First-principles data

We ran DFT (r2SCAN) on Ca1 Co1 Ga6 (No. 123) and found that its hull distance is 33 meV/atom, its E_coh is 3.29 eV/atom, its total DOS at the Fermi energy is 0.35 per eV per atom, its band-structure Sommerfeld coefficient γ_band is 6.48 mJ/(mol K²) and its density is 6.11 g/cc.
When Pt3 Sn1 (No. 194) is calculated with DFT (r2SCAN), the hull distance is 84 meV/atom, the E_coh is 5.38 eV/atom, the total DOS at the Fermi energy is 0.47 per eV per atom, the band-structure Sommerfeld coefficient γ_band is 4.48 mJ/(mol K²), the density is 17.88 g/cc and the formation energy E_f calculated with spin–orbit coupling (SOC) is -0.270 eV/atom. Experimentally, Pt3 Sn1 (Pm-3m) has a formation enthalpy of -200.8 kJ/mol (298 K, direct calorimetry).
When Bi1 O6 Sb1 Sn1 (No. 163) is calculated with DFT (r2SCAN), the S_vib at 50 K is 17.1 J/(mol K), the S_vib at 100 K is 53.1 J/(mol K), the S_vib at 200 K is 125.1 J/(mol K), the S_vib at 298 K is 187.2 J/(mol K), the S_vib at 600 K is 322.2 J/(mol K) and the S_vib at 1000 K is 431.1 J/(mol K).
We ran r²SCAN+rVV10 on BiSn5Se6 (C2/m) and found that its hull distance is 83 meV/atom, its E_coh is 3.38 eV/atom, its total DOS at the Fermi energy is 0.26 per eV per atom, its band-structure Sommerfeld coefficient γ_band is 7.4 mJ/(mol K²), its density is 6.54 g/cc and its formation energy E_f calculated with spin–orbit coupling (SOC) is -0.368 eV/atom.
We ran PBEsol+DMFT on Pd1 Ti1 Zr1(100) surface (No. 107) (film 7.9 angstroms in thickness) and found that its Sommerfeld coefficient is 8.109 mJ/(mol K²).
When Ge30P10Se60 glass is calculated with r²SCAN+rVV10 (remark: a learned potential made the glass), the vibrational entropy at 300 K is 4.61 k_B per atom and the ZPE is 30.8 meV/atom.
We ran DFT (r2SCAN) on doubly substituted Cu3Sn (Cu → Fe at 9 of 30 Cu sites, Sn → Al at 2 of 10 Sn sites) and found that its excess volume relative to the pure elements is -8.43 %, its enthalpy of formation is 0.00115 eV/atom and its energy relative to competing phases is 0.062 eV/atom.
When zinc-blende GaN (F-43m) is calculated with DFT (PBEsol), the average linear thermal expansion coefficient at 300 K is 3.893 10⁻⁶/K, the Grüneisen coefficient at a temperature of 300 K is 0.848, the Cp at 300 K is 35.60 J/(mol K) and the S_298.15 is 32.80 J/(mol K). Measurements on GaN (P63mc) find a heat capacity of 35.4 J/(mol K) (single crystal, 298 K, DSC) and a standard entropy of 36.5 J/(mol K) (powder, 298 K, heat-capacity calorimetry). Measurements on GaN (hexagonal, P63mc) find a linear thermal expansion coefficient of 5.59 10⁻⁶/K.
We ran DFT (r2SCAN) on BaSrCu2Se2F2 (P4mm) and found that its S_vib at 50 K is 47.2 J/(mol K), its S_vib at 100 K is 122.4 J/(mol K), its S_vib at 200 K is 234.4 J/(mol K), its S_vib at 298 K is 308.8 J/(mol K), its S_vib at 600 K is 444.0 J/(mol K) and its S_vib at 1000 K is 545.6 J/(mol K).
When Co1 Pt1 Zn6 (No. 69) is calculated with DFT (r2SCAN), the hull distance is 93 meV/atom, the E_coh is 2.57 eV/atom, the total DOS at the Fermi energy is 0.27 per eV per atom, the band-structure Sommerfeld coefficient γ_band is 5.12 mJ/(mol K²), the density is 9.81 g/cc and the formation energy E_f calculated with spin–orbit coupling (SOC) is -0.159 eV/atom.
When Ir2 Ni1 V1 (No. 123) is calculated with DFT (r2SCAN), the hull distance is 38 meV/atom, the E_coh is 6.30 eV/atom, the total DOS at the Fermi energy is 0.87 per eV per atom, the band-structure Sommerfeld coefficient γ_band is 8.24 mJ/(mol K²), the density is 15.84 g/cc and the formation energy E_f calculated with spin–orbit coupling (SOC) is -0.409 eV/atom.
When Ge6 Hf5 Sc5 (No. 38) is calculated with DFT (r2SCAN), the hull distance is 23 meV/atom, the E_coh is 5.51 eV/atom, the total DOS at the Fermi energy is 0.39 per eV per atom, the band-structure Sommerfeld coefficient γ_band is 14.7 mJ/(mol K²), the density is 8.40 g/cc and the formation energy E_f calculated with spin–orbit coupling (SOC) is -0.808 eV/atom.
We ran PBEsol+DMFT on corundum-type V2O3 (R-3c) (+2.25% shear strain between [0001] and [11-20]) and found that its Sommerfeld coefficient is 77.65 mJ/(mol K²).
We ran DFT (r2SCAN) on Ba3 Cd4 La1 (No. 123) and found that its hull distance is 5 meV/atom, its E_coh is 2.14 eV/atom, its total DOS at the Fermi energy is 0.62 per eV per atom, its band-structure Sommerfeld coefficient γ_band is 11.68 mJ/(mol K²) and its density is 5.80 g/cc.
We ran PBEsol+DMFT on Ta4NiCo (I422) (+0.5% uniaxial strain along [001]) and found that its Sommerfeld coefficient is 14.796 mJ/(mol K²).
When Ag1 Sn2 Y1 (No. 123) is calculated with DFT (r2SCAN), the hull distance is 65 meV/atom, the E_coh is 3.81 eV/atom, the total DOS at the Fermi energy is 0.41 per eV per atom, the band-structure Sommerfeld coefficient γ_band is 3.92 mJ/(mol K²), the density is 7.68 g/cc and the formation energy E_f calculated with spin–orbit coupling (SOC) is -0.434 eV/atom.